In experiments on unstrained SrCu2O2 (I41/amd), a = 5.48, c = 9.82 Å and the density is 5.54 g/cm³ (single crystal, X-ray density, X-ray diffraction).
Task: estimate the r²SCAN result for SrCu2O2 [No. 141] ((100) in-plane biaxial strain of +1.5%).
Answer: lattice constant c 9.990 Å, density 5.506 g/cm³, mean distance to the nearest neighbour 1.976 Å, shortest distance from O to its first shell of neighbours 1.844 Å, longest distance from O to its first shell of neighbours 1.853 Å and strain normal to the (100) plane -1.452 %

Q: What does GGA-PBEsol give for Mn3Pt [No. 115] ((100) in-plane biaxial strain of +4.5%)?
A: The lattice constant c is 3.920 Å, the density is 11.34 g/cm³, the mean distance to the nearest neighbour is 2.569 Å, the shortest distance from Mn to its first shell of neighbours is 2.550 Å, the longest distance from Mn to its first shell of neighbours is 2.839 Å and the strain normal to the (100) plane is -4.074 %.

Task: estimate the HSE result for MgPb3Se2Te2 [No. 160] ((10-10) in-plane biaxial strain of -3%).
Answer: lattice constant c 41.95 Å, density 7.516 g/cm³, mean distance to the nearest neighbour 2.933 Å, shortest distance from Pb to its first shell of neighbours 2.941 Å, longest distance from Pb to its first shell of neighbours 3.363 Å and strain normal to the (10-10) plane 4.822 %

Task: estimate the r²SCAN result for ScGaN2 [R-3m] (+2.4% uniaxial strain along [11-20]).
Answer: lattice constant c 14.84 Å, density 5.610 g/cm³, mean distance to the nearest neighbour 2.118 Å, shortest distance from Ga to its first shell of neighbours 2.092 Å, longest distance from Ga to its first shell of neighbours 2.204 Å and mean transverse strain -0.594 %

Q: What does HSE give for CsBaBi [No. 129] (P = 3 GPa)?
A: The lattice constant c is 8.779 Å, the density is 5.707 g/cm³, the mean distance to the nearest neighbour is 3.491 Å and the mean distance from the Ba site to its 4 nearest neighbours is 3.433 Å.

As measured, unstrained ZnGeAs2 (I-42d) has a = 5.67, c = 11.15 Å. As measured, unstrained ZnGeAs2 (chalcopyrite, I-42d) has a density of 5.32 g/cm³.
Q: What does HSE give for chalcopyrite zinc germanium arsenide [No. 122] ((100) in-plane biaxial strain of +2%)?
A: The lattice constant c is 11.43 Å, the density is 5.149 g/cm³, the mean distance to the nearest neighbour is 2.463 Å, the shortest distance from As to its first shell of neighbours is 2.454 Å, the longest distance from As to its first shell of neighbours is 2.486 Å and the strain normal to the (100) plane is -1.787 %.

Task: estimate the r²SCAN result for Hg4SnS4Te [No. 160] (remark: doubtful: two programs disagree under PBEsol).
Answer: lattice constant c 49.10 Å

Q: What does r²SCAN give for RbCO3 [No. 167] ((11-20) in-plane biaxial strain of -3.6%)?
A: The lattice constant c is 20.35 Å, the density is 2.487 g/cm³, the mean distance to the nearest neighbour is 1.579 Å, the shortest distance from Rb to its first shell of neighbours is 2.828 Å, the longest distance from Rb to its first shell of neighbours is 2.910 Å and the strain normal to the (11-20) plane is 3.637 %.

Q: What does r²SCAN give for Ba2IrRuIn4 [No. 38] (remark: doubtful)?
A: The lattice constant c is 11.76 Å.